Calculated properties

rhombohedral Cd1 Hg1 S1 Se1 (#160) was studied in r2SCAN+D4, where its atomic volume equals 27.2 Å³ per atom.

monoclinic Rb2KLuF6 was studied in HSE06 hybrid DFT, where its atomic volume equals 19.9 Å³ per atom.

tetragonal Na2Pt2In intermetallic (#127) was studied in r2SCAN meta-GGA, where its atomic volume equals 21.3 Å³ per atom.

Within r2SCAN, at 0 K, by one route, monoclinic sodium niobium molybdenum oxide (NaNbMoO6) (#4) is found to have a spontaneous polarization Ps of 74.2 μC cm⁻².

Within derived from G₀W₀@HSE06, orthorhombic cesium lead oxide (Cs2PbO3) (#63) is found to have a G₀W₀ quasiparticle gap opening relative to HSE06 of 0.89 eV.

Within vdW-DF-cx, tetragonal bismuth antimonide (#107) is found to have a net magnetization of 0.00 μB/atom.

As measured, PbS (rocksalt, Fm-3m) has a smallest direct gap of 0.41 eV (300 K, direct). Within HSE06 hybrid DFT, tetragonal lead sulfide (#141) is found to have a calculated minimum vertical gap between the valence and conduction bands of 1.79 eV.

Within r2SCAN+U fit to orders, Monte Carlo, Mn2FeF6 (C2/m) (transition: Curie) is found to have a TC (energy-mapping method) of 72 K.

In the lab, ZrS (P4/nmm) shows a volume of 19.88 Å³/atom (diffraction). rock-salt ZrS (Fm-3m) (no spin) was studied in r2SCAN meta-GGA, where its atomic volume equals 17.8 Å³ per atom.

In experiments on NiSb (P63/mmc) at ambient pressure, the volume is 17.22 Å³/atom (diffraction). NiAs-type nickel antimonide (at 20 GPa) was studied in DFT-LDA, where its atomic volume equals 14.9 Å³ per atom.

Within r2SCAN meta-GGA, monoclinic lithium palladium fluoride (LiPd2F5) (#11) is found to have a calculated minimum vertical gap between the valence and conduction bands of 1.92 eV.

A nanosheet of molybdenum disulfide (biaxial in-plane strain ε = +1.5%) was studied in DFT (PBE), where its electron affinity (EA) equals 4.52 eV.

Within PBE+D3(BJ), Mg2PI (R3m) (remark: doubtful) is found to have a static εr of 9.5.

Within DFT (PBE), tetragonal Bi2 Br1 Eu1 O4 (#123) is found to have a largest local moment of 6.02 Bohr magnetons, a saturation magnetic polarisation Js of 0.00 T and an energetic preference for ferromagnetism over the lowest-lying alternative ordering of -6 meV per magnetic atom.

Within r2SCAN meta-GGA, tetragonal O8 Te1 V2 Zn1 (#81) is found to have a mass per unit volume of 3.48 g/cm³, a signed distance to the hull of all other phases (positive above) of 36 meV/atom and a cohesive energy of the solid of 4.96 eV atom⁻¹.

hexagonal lithium barium arsenide (LiBaAs) (#187) was studied in r2SCAN meta-GGA, where its minimum direct band gap in r2SCAN (starting point of the model) equals 0.99 eV.

Within r2SCAN+U, monoclinic C1 Mn2 O6 Se1 (#7) is found to have an atomic volume of 11.6 Å³ per atom.

Within vdW-DF-cx, Cs4Ag3Cl3 (R-3m) is found to have a calculated E_gap of 0.00 eV.

Within DFT-LDA, tetragonal rubidium sodium bromide (RbNaBr2) (#123) (remark: doubtful: the cell and its end members may not have kept one structure) is found to have an enthalpy of mixing ΔH_mix from the Fm-3m end members NaBr and RbBr of 82.78 meV/atom.

AlBNP (R3m) was studied in DFT-LDA, where its calculated E_gap equals 0.63 eV.

Within r2SCAN meta-GGA, beta-platinum dioxide is found to have a net magnetization of 0.00 μB/atom.

hexagonal GdPtCu3Zn intermetallic (#187) was studied in r2SCAN meta-GGA, where its net magnetization equals 0.00 μB/atom.

When K4ZnP2 (R-3m) is measured, the volume is 34.53 Å³/atom (diffraction). rhombohedral potassium zinc phosphide (K4ZnP2) (#166) was studied in DFT (PBE), where its atomic volume equals 34.7 Å³ per atom.

Within HSE06 hybrid DFT, cubic cesium aluminum titanium oxide (CsAlTiO4) (#216) is found to have an atomic volume of 19.6 Å³ per atom.